B2OTi3 [C2/m, #12]; PBEsol+DMFT; γel 4.212 mJ/(mol K²)
BaNi3S3 [P63/m, #176]; r2SCAN; energy above the convex hull 72 meV per atom; cohesive energy Ec 4.48 eV atom⁻¹; density of states at the Fermi energy 0.35 per eV per atom; band-structure Sommerfeld coefficient γ_band 5.81 mJ/(mol K²); crystallographic density Dx 5.39 g/cm3
Co2Sc4Sn5 [C2/m, #12]; PBEsol+DMFT; γel 19.39 mJ/(mol K²)
Ru2ScZr [P4/mmm, #123]; PBEsol+DMFT; γel 3.684 mJ/(mol K²)
marcasite FeS2; r2SCAN; lowest ω_opt(Γ) (< 0 if imaginary) 211.7 cm-1; isotropically averaged linear thermal expansion coefficient (TEC) at room temperature 7.813 ppm/°C; average Grüneisen parameter at room temperature 1.464; heat capacity at room temperature under constant pressure 61.47 J/(mol K); S_298.15 51.69 J/(mol K); vs measured: heat capacity 62 J/(mol K) (marcasite), standard entropy 53.91 J/(mol K) (298.15 K, evaluated compilation); FeS2 (Pa-3): Grüneisen parameter 1.47 (derived from expansion, compressibility and heat capacity); FeS2 (cubic, Pa-3): linear thermal expansion coefficient 8.78 10⁻⁶/K (298 K, X-ray camera)
CuInS2 [R3m, #160]; PET-OMAD-S (machine-learned potential); lowest ω_opt(Γ) (< 0 if imaginary) 38.18 cm-1; isotropically averaged linear thermal expansion coefficient (TEC) at room temperature 8.319 ppm/°C; linear thermal expansion coefficient perpendicular to the c axis at room temperature 5.967 ppm/°C; linear expansion coefficient α∥c at room temperature 13.02 ppm/°C; average Grüneisen parameter at room temperature 0.900; heat capacity at room temperature under constant pressure 92.64 J/(mol K)
Al3Ti5 [Cmmm, #65]; r2SCAN; energy above the convex hull 43 meV per atom; cohesive energy Ec 4.60 eV atom⁻¹; density of states at the Fermi energy 0.69 per eV per atom; band-structure Sommerfeld coefficient γ_band 13.04 mJ/(mol K²); crystallographic density Dx 4.06 g/cm3
N2OV6 [P-31m, #162]; PBEsol+DMFT; γel 21.186 mJ/(mol K²)
Ag4La5Sc [P4/mmm, #123]; r2SCAN; energy above the convex hull 32 meV per atom; cohesive energy Ec 3.70 eV atom⁻¹; density of states at the Fermi energy 0.90 per eV per atom; band-structure Sommerfeld coefficient γ_band 21.3 mJ/(mol K²); crystallographic density Dx 6.82 g/cm3
C3Nb4P [P63/mmc, #194]; r2SCAN; energy above the convex hull 20 meV per atom; cohesive energy Ec 7.25 eV atom⁻¹; density of states at the Fermi energy 0.24 per eV per atom; band-structure Sommerfeld coefficient γ_band 4.56 mJ/(mol K²); crystallographic density Dx 7.35 g/cm3
MgAu4Al2 [P63/mmc]; r2SCAN; energy above the convex hull 42 meV per atom; cohesive energy Ec 3.63 eV atom⁻¹; density of states at the Fermi energy 0.20 per eV per atom; band-structure Sommerfeld coefficient γ_band 3.29 mJ/(mol K²); crystallographic density Dx 12.15 g/cm3; energy of formation including the spin-orbit interaction -0.421 eV atom⁻¹
diamond-cubic Ge [Fd-3m, #227]; r2SCAN, harmonic; r2SCAN ratio of the top to the bottom of the first phonon gap (1 if gapless) 1; vibrational zero-point energy at the r²SCAN level 35.5 meV per atom; harmonic vibrational entropy at 298 K from r2SCAN 31.2 J/(mol K); vs measured: standard entropy 31.11 J/(mol K) (diamond, 298 K)
Ga12PtSc4 [Im-3m, #229]; r2SCAN; energy above the convex hull 14 meV per atom; cohesive energy Ec 3.87 eV atom⁻¹; density of states at the Fermi energy 0.19 per eV per atom; band-structure Sommerfeld coefficient γ_band 7.8 mJ/(mol K²); crystallographic density Dx 6.95 g/cm3; energy of formation including the spin-orbit interaction -0.577 eV atom⁻¹
FePd12Ag3 [P4/mmm]; r2SCAN; energy above the convex hull 23 meV per atom; cohesive energy Ec 3.97 eV atom⁻¹; density of states at the Fermi energy 0.93 per eV per atom; band-structure Sommerfeld coefficient γ_band 35.0 mJ/(mol K²); crystallographic density Dx 11.32 g/cm3
S4Sb3 [C2/m, #12]; PET-MAD, harmonic, on a structure that the potential relaxed and DFT didn't; ω_upper/ω_lower of the lowest phonon gap (MLIP, 1 if none) 1; ZPE (MLIP) 29.9 meV per atom; S_vib (298 K, MLIP) 262.5 J/(mol K)
Co6TaTi [Pmm2, #25], (001)-plane biaxial strain: -2%; PBEsol+DMFT; γel 39.776 mJ/(mol K²)
Ba4CuSb3O12 [Im-3m]; r2SCAN; energy above the convex hull 2 meV per atom; cohesive energy Ec 4.90 eV atom⁻¹; density of states at the Fermi energy 0.11 per eV per atom; band-structure Sommerfeld coefficient γ_band 5.2 mJ/(mol K²); crystallographic density Dx 6.90 g/cm3; energy of formation including the spin-orbit interaction -2.207 eV atom⁻¹
Ge6Lu4Rh7 [Im-3m, #229]; r2SCAN; energy above the convex hull 0.0 meV per atom; cohesive energy Ec 5.63 eV atom⁻¹; density of states at the Fermi energy 0.44 per eV per atom; band-structure Sommerfeld coefficient γ_band 17.5 mJ/(mol K²); crystallographic density Dx 10.95 g/cm3
Ag2BiIn5Ni2 [P3m1, #156]; PBEsol+DMFT; γel 13.81 mJ/(mol K²)
LaRu2Zn3 [P6/mmm, #191]; PBEsol+DMFT; γel 10.944 mJ/(mol K²)
Au3LaY [Cmcm, #63]; r2SCAN; energy above the convex hull 1 meV per atom; cohesive energy Ec 4.58 eV atom⁻¹; density of states at the Fermi energy 0.79 per eV per atom; band-structure Sommerfeld coefficient γ_band 9.30 mJ/(mol K²); crystallographic density Dx 11.17 g/cm3; energy of formation including the spin-orbit interaction -0.944 eV atom⁻¹
BiNi4Sb3Sr2 [P-4m2, #115]; r2SCAN; energy above the convex hull 34 meV per atom; cohesive energy Ec 3.72 eV atom⁻¹; density of states at the Fermi energy 0.55 per eV per atom; band-structure Sommerfeld coefficient γ_band 13.0 mJ/(mol K²); crystallographic density Dx 7.72 g/cm3; energy of formation including the spin-orbit interaction -0.493 eV atom⁻¹
Ag3As2Se4 [C2/c, #15]; r2SCAN; energy above the convex hull 99 meV per atom; cohesive energy Ec 2.77 eV atom⁻¹; density of states at the Fermi energy 0.28 per eV per atom; band-structure Sommerfeld coefficient γ_band 5.85 mJ/(mol K²); crystallographic density Dx 6.29 g/cm3
Co2CuY3 [P4/mmm, #123]; r2SCAN; energy above the convex hull 16 meV per atom; cohesive energy Ec 4.43 eV atom⁻¹; density of states at the Fermi energy 0.51 per eV per atom; band-structure Sommerfeld coefficient γ_band 7.26 mJ/(mol K²); crystallographic density Dx 6.21 g/cm3